Calculated properties

trigonal AlGeTe₃ (space group #162), 2D sheet, 2 monolayers / r²SCAN+D3(BJ) / theoretical band gap 1.5 eV
a-Al₂HfO₅, magnesium replacing aluminum, averaged over sites, EF − Ev = 0, μ(Mg) = E(hcp Mg) and μ(Al) = E(fcc Al) per atom / r2SCAN (remark: the same calculation in HSE06 failed its lab check; a learned potential made the glass) / formation energy (charge 0) 3.30 eV / formation energy (charge -1) 3.60 eV
Heusler GaCo₂Fe / PBEsol / net magnetic moment 1.2 μB/atom; vs lab value: saturation moment per atom = 1.292 μB
Hf4Fe7Co (space group P-62m), (10-11) surface / r2SCAN / surface energy 2.7 J/m2